Computed values

r²SCAN predicts that KSr2O6I (space group R-3) (-0.75% biaxial strain in the (11-20) plane) has a mean atomic volume of 15.3 Å^3/atom.
DD-RSH-CAM predicts that a Zr-on-La substitution in Ba2LaBiO6 (space group C2/m, monoclinic) has a (2+/+) defect level above the top of the valence band of 0.50 eV and a (2+/+) defect level below the bottom of the conduction band of 4.13 eV.
HSE predicts that a Ta-on-Ti substitution in Ti2ZnSn (space group I4/mmm, tetragonal) (1 out of 18) has a substitutional energy of 0.51 eV.
r2SCAN with HSE06 band edges gives Ho on W's site in WO3 (space group P-421m) (remark: The perfect crystal gains by a distortion that a defect or a carrier set off in another calculation, so it is probably unstable at 0 K, and these numbers are for the undistorted form) a zero-phonon energy for electron capture at a centre of charge -2 of 1.48 eV, a mean energy of the phonons coupled to electron capture by a center of charge -2 of 60 meV and a classical electron capture barrier for charge state -2 of 0.04 eV.
HISS predicts that L12 trinickel aluminide ((110) plane strained biaxially by +3.6%, remaining dimensions unchanged) has a N(E) within ~0.2 eV of EF of 0.256 states/eV per atom, a spin polarization near the Fermi level of 17.28 %, a maximum spin magnetic moment on a single atom of 0.595 μB, a total energy per atom referenced to zero strain of 35.27 meV atom⁻¹ and a ⟨σ∥⟩ (tension positive) of 12.56 GPa. In experiments on unstrained Ni3Al (cubic Cu3Au type (L1_2), Pm-3m), the ordered moment is 0.075 μB (for Ni, magnetisation).
GGA-PBEsol gives TaC (tantalum carbide) (space group P-62m, hexagonal) a softest optical mode frequency at q = 0 (negative if unstable) of 97.49 cm⁻¹.
r2SCAN+rVV10 predicts that La4SnSiTe2 (space group P2/m, monoclinic) has a Sn-site Vzz of 2.32 ×10²¹ V/m², an asymmetry parameter η of the Sn EFG tensor of 0.92, a Si-site Vzz of 0.39 ×10²¹ V/m² and an asymmetry parameter η of the Si EFG tensor of 0.78.
r²SCAN gives Na6PtF12 (space group P-1, triclinic) a splitting between the top valence band and the next same-spin band of 0.00 eV.
r²SCAN predicts that CaPtGe (space group Pnma, orthorhombic) has a first-neighbor distance r(Pt–Ge) of 2.56 Å and a first-neighbor distance r(Ca–Pt) of 3.01 Å.
r2SCAN with spin–orbit coupling predicts that MoNi5Rh6 (space group Cmmm, orthorhombic) has a spin contribution to the magnetization of 0.49 T.
r²SCAN gives Pd4Pt4Cu (space group I4/mmm, tetragonal) a plasma energy of 5.49 eV, an RMS Fermi velocity of 3.61 ×10⁵ m/s, a ρ·λ of 7.01 ×10⁻¹⁶ Ω m², a lowest plasma frequency ωp of 5.43 eV, a max. plasma freq. of 5.51 eV and an electrical resistivity times electron mean free path (ρ·λ) for transport along the best axis of 6.95 ×10⁻¹⁶ Ω m².
r2SCAN+rVV10 predicts that KIrH2Cl8 (space group P-1) has a Néel transition temperature of 42 K, a molecular-field ordering temperature of 96 K, a Weiss temperature θW of -90 K, a magnon bandwidth of 26 meV, a highest magnon speed of 21 km s⁻¹ and a slowest spin-wave velocity vsw of 4.3 km s⁻¹.